r2SCAN+rVV10 run on Tl6SeSF2 (P1) finished: formation energy = -0.96 eV/atom
HSE06 run on Sr2Bi2Te5 (P-3m1) finished: calculated band gap = 1.08 eV
r2SCAN run on orthorhombic Na2LiGaP2 (Cmce) finished: mean Bader charge (Na) = 0.83 e, mean Bader charge (Li) = 0.86 e, mean Bader charge (Ga) = 0.70 e, mean Bader charge (P) = -1.61 e
r2SCAN with HSE06 band edges run on tetragonal KNaSmTaO5 (P4/nmm), N-on-O substitution, 2c site (0.25, 0.25, 0.96) finished: unpaired electrons (charge +2) = 1, unpaired electrons (charge +1) = 0.00, unpaired electrons (charge 0) = 1, unpaired electrons (charge -1) = 0.00
r2SCAN run on tetragonal Ba5In (P4/mmm) finished: largest spin moment within a sphere = 0.22 μB
r2SCAN run on AlB2-type HfB2 finished: highest phonon energy = 100 meV
r2SCAN+U run on MgFeGeO4 (Imma), at 600 K finished: cubic forces at classical thermal displacements percent of harmonic = 23, four phonon percent of heat carrying phonons scattering = 6, tunnelling percent of conductivity = 8
r2SCAN+rVV10 with HSE06 band edges run on monoclinic CaLaAgTe3 (P2_1/m), vanadium-on-Ca substitution (remark: further charges may be stable) finished: zero phonon line (electron capture at charge +1) = 1.08 eV, relaxation energy (electron capture at charge +1) = 0.18 eV, mean phonon energy (electron capture at charge +1) = 15 meV, lower bound on the Huang Rhys factor (electron capture at charge +1) = 12.6, classical barrier to nonradiative capture (electron capture at charge +1) = 1.08 eV, emission peak if radiative (electron capture at charge +1) = 0.89 eV
HSE06+BSE run on CH3Cl (Cmc21), at 3 GPa finished: binding energy of the lowest direct exciton = 2.284 eV, energy of the lowest bright exciton = 6.594 eV, refractive index at 589 nm with excitons = 1.789
r2SCAN run on monoclinic Ca5Mg (C2/m) finished: calculated band gap = 0.00 eV
r2SCAN+rVV10 run on monoclinic Tl2NpI2Cl4 (C2/m) finished: effective density of valence states at 300 K = 2.4e+20 per cm³, distance to the next valence band of its spin = 0.02 eV, distance to the valence top of the other spin = 0.29 eV
r2SCAN run on tetragonal Ti10ZnSb5 (I422) finished: electrons per atom (filled shells, Ti 3d) = 3.1, band centre from the Fermi level (filled shells, Ti 3d) = -1.47 eV, electrons per atom (filled shells, Zn 3d) = 9.9, band centre from the Fermi level (filled shells, Zn 3d) = -7.50 eV, electrons per atom (filled shells, Sb 5s) = 1.5, band centre from the Fermi level (filled shells, Sb 5s) = -10.59 eV
r2SCAN run on Ta3Ge (P42/n), (110) surface finished: work function = 3.74 eV
LDA run on CdBr2, two-dimensional (2D) nanosheet, parallel-stacked bilayer, Br on top of Br finished: binding energy of the two layers = 0.058 J/m²
r2SCAN run on tetragonal Ti3WGa2 (P4/mmm) finished: mean Bader basin volume (Ti) = 11.1 Å³, mean Bader basin volume (W) = 22.0 Å³, mean Bader basin volume (Ga) = 19.7 Å³
r2SCAN run on tetragonal Tl2ZrI5Cl (I4mm) finished: r2SCAN gap without the coupling = 1.57 eV
HSE06 run on trigonal Li3DySb2 (P-3m1), Mg-on-Li substitution, Wyckoff position 2d (1/3, 2/3, 0.15) (remark: 4f levels left out) finished: transition level above valence band (+1/0) = 0.12 eV, transition level below conduction band (+1/0) = 0.00 eV
r2SCAN run on orthorhombic Sc6PdIn5 (Cmmm) finished: bulk modulus = 78 GPa
r2SCAN run on orthorhombic WMo2B3 (Cmcm), dilute limit of Cu doping finished: heat of solution of Cu = 0.92 eV, heat of solution of Cu at saturation = 0.92 eV, change of volume by one atom of Cu = -2.0 Å³, excess of the heat at saturation over that from the element = 0.00 eV
r2SCAN run on tetragonal ordered Al2CSe0.5S0.5 (I-4) finished: gap slope with pressure = -9.6 meV/GPa, calculated gap slope with log volume = 1.11 eV, calculated least direct gap slope with log volume = 1.11 eV, hydrostatic bulk modulus = 115 GPa
r2SCAN run on YSc2AuN (P4/mmm) finished: states at the Fermi level = 0.59 per eV per atom
HSE06 run on C6H14N4O2 (C2/c) finished: calculated least direct gap = 6.82 eV, calculated band gap with spin-orbit coupling = 6.69 eV
r2SCAN run on Ca2Ni3Cu4 (Fmmm) (remark: elastically unstable) finished: elastic constant (C44) = 47.6 GPa, elastic constant (C55) = -84.0 GPa, elastic constant (C66) = 49.5 GPa
r2SCAN run on trigonal BaMgZn2Si2 (P-3m1) finished: mean Bader charge (Ba) = 1.20 e, mean Bader charge (Mg) = 1.61 e, mean Bader charge (Zn) = -0.26 e, mean Bader charge (Si) = -1.15 e
PET-OMat-S (machine-learned potential) run on monoclinic ordered Ba2Mg1.5Zn0.5Al (Cm) finished: shear modulus (Hill average) = 10.27 GPa, Young's modulus (Hill average) = 26.30 GPa, highest zone-centre vibration of the computed cell = 262.7 cm⁻¹, energy of mixing from Ba2Zn2Al and Ba2Mg2Al in the Immm structure = 7.727 meV/atom, Poisson's ratio (Hill average) = 0.280, longitudinal speed of sound in a polycrystal = 3.065 km/s
HSE06 run on Tl2TiCl5 (Pmmm) finished: sizes of the largest moments within atomic spheres (Ti) = 0.81 μB
r2SCAN shifted to the HSE06 gap run on LiBaCl3 (Pm-3m) finished: onset of direct absorption at 10 per μm = 6.77 eV, direct absorption at 589 nm = 0.00 per μm, efficiency of an ideal solar cell 0.5 μm thick by direct absorption = 0.0 %
GW (G0W0@r2SCAN) run on rock-salt YN finished: calculated least direct gap = 1.57 eV, quasiparticle weight at valence top = 0.74, quasiparticle weight at conduction bottom = 0.79, calculated band gap with spin-orbit coupling = 1.10 eV, calculated least direct gap with spin-orbit coupling = 1.52 eV [experiment: smallest direct gap 1.45 eV (powder, optical absorption edge), band gap 1.5 eV]
HSE06 run on KYGeS4 (P21) finished: calculated band gap = 3.56 eV [experiment: band gap 3.15 eV]
OFR2 run on orthorhombic HfPd2Cu (Pmmn) finished: calculated band gap = 0.00 eV
PBEsol run on HfZrPd2 (Pmmm) finished: lowest optical phonon at the zone centre (negative if imaginary) = 93.52 cm⁻¹
r2SCAN run on orthorhombic ZrSiAs (Pnma) finished: unscreened plasma energy of free electrons = 3.41 eV, least unscreened plasma energy over polarisations = 2.42 eV, lowest plasmon = 18.55 eV, sunlight absorbed by an opaque piece = 53 %, daylight through a 10 nm film = 24 %, width of hyperbolic range = 0.00 eV